DFT results

compound & space group & system & theory & remark & result & experiment \\
\hline
Ga2O7Si2 & P2_1/c, No. 14 & - & HSE06 & - & net magnetic moment 0.00 μB/atom & - \\
Bi2WO6 & Pca21 & - & optB88-vdW & - & formation energy -1.93 eV/atom & formation enthalpy -1441 kJ/mol (oxide-melt solution calorimetry) \\
Hf2Sn & I4/mmm, No. 139 & - & r²SCAN+rVV10 & - & formation energy -0.37 eV/atom & - \\
Sb2SrZn2 & P-3m1, No. 164 & - & r²SCAN+rVV10 & - & volume 26.8 Å³/atom & volume 27.06 Å³/atom (diffraction) \\
LaY3 & R-3m & - & r²SCAN & - & states at the Fermi level per eV per atom of its element (La 5d) 0.85; states at the Fermi level per eV per atom of its element (La 4f) 0.12; states at the Fermi level per eV per atom of its element (Y 4d) 0.92 & - \\
EuIn2 & P6_3/mmc, No. 194 & - & r²SCAN & - & plasma frequency 1.69 eV; rms Fermi velocity 4.58 ×10⁵ m/s; resistivity times mean free path 81.8 ×10⁻¹⁶ Ω m²; lowest plasma frequency 1.26 eV; highest plasma frequency 1.87 eV; resistivity times mean free path along best axis 67.5 ×10⁻¹⁶ Ω m² & - \\
Ba2SrTi2O7 & I4/mmm & - & r²SCAN + spin-orbit coupling & - & r2SCAN gap with the coupling 2.35 eV & - \\
BZr2 & R-3m, No. 166 & - & r²SCAN & - & plasma energy (a) 4.2 eV; plasma energy (c) 2.5 eV & - \\
CaLa7 & Fm-3m, No. 225 & - & r²SCAN & - & reflectance (450 nm) 70 %; reflectance (550 nm) 71 %; reflectance (633 nm) 70 %; reflectance (650 nm) 71 % & - \\
FeH8Mg2Na2 & Pbam, No. 55 & mobile electrons & r²SCAN + spin-orbit coupling & - & Seebeck coefficient at 900 K (doping 1e+18 per cm³) -722 μV/K; Seebeck coefficient at 900 K (doping 1e+19 per cm³) -524 μV/K; Seebeck coefficient at 900 K (doping 1e+20 per cm³) -327 μV/K; Seebeck coefficient at 900 K (doping 1e+21 per cm³) -144 μV/K & - \\
Ag3Cr8MnS16 & R3m, No. 160 & - & r²SCAN & - & mean Bader charge (Ag) 0.50 e; mean Bader charge (Mn) 1.27 e; mean Bader charge (Cr) 1.40 e; mean Bader charge (S) -0.87 e & - \\
amorphous InGaZnO$_4$ & - & missing gallium atom & HSE06 & this method missed its lab check; a learned potential made the glass; only 2 of 6 sites gave a value & standard deviation over sites of the vertical level above valence band (charge -3 to -2) 0.01 eV & - \\